- Sr2CuRuO6 (#87): r2SCAN log-log slope of magnetic moment versus volume -0.06, bulk modulus of elasticity 133 GPa
- RhSi4 (#152): r2SCAN shear elastic modulus 68.0 GPa, Young's modulus 175 GPa, Poisson ratio 0.29, mass density 4.70 g/cm3, bulk modulus of elasticity 139 GPa, elastic anisotropy (universal index) 0.21
- CoIr5 (#189): r2SCAN magnitude of the spin contribution to the cobalt magnetic moment in the presence of SOC 2.03 μB
- CaLiZrIn (F-43m): BEEF-vdW softest optical mode frequency at q = 0 (negative if unstable) 95.90 cm-1
- MgHg2Te3 (Imm2): r2SCAN net spin moment 0.00 Bohr magnetons per atom
- Ga2GeAt6 (#146): r2SCAN+rVV10 distance between nearest gallium atoms 2.37 Å, minimum gallium–astatine bond distance d_min 2.71 Å, minimum germanium–astatine bond distance d_min 3.13 Å
- BaCa7 (Immm): r2SCAN mean Bader effective charge Q_B of Ba 0.52 e, mean Bader effective charge Q_B of Ca -0.07 e
- ScFe2P2 (I4/mmm): r2SCAN wavelength of the reflectance dip 390 nm, reflectance at the dip minimum 37 %
- Sc2WO6 (#150), mobile electrons: HSE06+SOC largest ratio of power factor to scattering time at room temperature 4.4 ×10¹⁰ W/(m K² s), largest ratio of power factor to scattering time at 600 K 6.6 ×10¹⁰ W/(m K² s), largest ratio of power factor to scattering time at 900 K 7.9 ×10¹⁰ W/(m K² s)
- ScTi2SnC (#123): r2SCAN mass density 5.53 g/cm3
- Sr3Mn2NbO9 (#164): r2SCAN+U elastic constant C11 316 GPa, elastic constant C12 102 GPa, elastic constant C13 101 GPa, elastic constant C33 317 GPa, elastic constant C44 106 GPa, elastic constant C14 2.1 GPa
- Cs2YPuSe4 (#10): r2SCAN+rVV10 magnitude of the spin contribution to the plutonium magnetic moment in the presence of SOC 4.64 μB, spin contribution to the total magnetic moment with SOC 4.85 μB per formula unit
- h-BN (P63/mmc): HSE06 calculated minimum direct band gap 6.031 eV; vs observed: BN (hexagonal (layered), P63/mmc): smallest direct gap = 6.42 eV (film, 300 K, photocurrent excitation spectroscopy)
- AgMnTiS4 (#74): r2SCAN ΔH_f -0.99 eV per atom
- LaBrClI (P-1), 2 + 2 superlattice: HSE06 mean atomic volume 32.4 Å³/atom
- CoAu2AgIn2 (R3m): HSE06 (remark: doubtful: it includes the strain energy of another functional's geometry) ΔH_f -0.03 eV per atom